{"formula": "CaZnFe(AsO4)2(O2)", "sg": "P-1", "xc": "r²SCAN+U", "shear modulus [GPa]": 37.3, "Young's modulus [GPa]": 94.8, "Poisson ratio": 0.27, "density [g/cm³]": 4.25, "hydrostatic bulk modulus [GPa]": 62.9, "universal anisotropy index": 1.4}
{"formula": "Zn(NO3)2·2H2O", "sg": "P21/c", "xc": "r²SCAN+rVV10", "volume [Å³/atom]": 9.2, "lab value": "volume 9.81 Å³/atom (diffraction)"}
{"formula": "Ti3Rh6Al", "sg": "P21/m", "xc": "r²SCAN", "states at the Fermi level per eV per atom of its element (Ti 3d)": 0.43, "states at the Fermi level per eV per atom of its element (Rh 4d)": 0.57, "states at the Fermi level per eV per atom of its element (Al 3p)": 0.16}
{"formula": "FexTa1−xB (x = 0.5)", "sg": "Cmcm", "case": "statistically disordered mixed crystal", "xc": "r²SCAN", "volume [Å³/atom]": 10.0}
{"formula": "Ag2Cu3", "sg": "P42/m", "case": "Mn substituting for Cu (next to 6 Ag and 6 Cu), 1 in 18", "xc": "r²SCAN", "substitution energy [eV]": -0.07}
{"formula": "KTaBr3Cl3", "sg": "R3m", "xc": "r²SCAN+rVV10", "energy above hull [meV/atom]": 30, "cohesive energy [eV/atom]": 3.76, "density [g/cm³]": 3.65, "formation energy with spin-orbit coupling [eV/atom]": -1.553}
{"formula": "ordered Zn0.25Hg0.75Te", "sg": "Amm2", "xc": "r²SCAN", "lowest optical phonon at the zone centre (negative if imaginary) [cm⁻¹]": 13.87}
{"formula": "Zr2ZnO", "sg": "Cmcm", "xc": "GGA-PBEsol", "calculated band gap [eV]": 0.00}
{"formula": "F-43m AlAs(110) on Fm-3m ScN(100)", "xc": "r²SCAN+rVV10", "work of separation [J/m²]": 0.661, "shortest distance across [Å]": 1.96, "interface dipole [eV]": 1.82}
{"formula": "KCa2O6I", "sg": "R3", "case": "neutral Ca vacancy (site 1 of 2), 40-atom cell, from the pure elements", "xc": "mBEEF", "remark": "doubtful: it includes the strain energy of another functional's geometry", "formation energy [eV]": 9.46}
{"formula": "NaIrF5", "sg": "C2/c", "xc": "r²SCAN", "electron effective mass [m_e]": 25.00}
{"formula": "Ba6Zn7F26", "sg": "C2/m", "xc": "r²SCAN", "electron mass (along b) [m_e]": 0.53, "electron mass (at 20° from the normal to the bc plane) [m_e]": 0.56, "electron mass (at 20° from c) [m_e]": 0.57}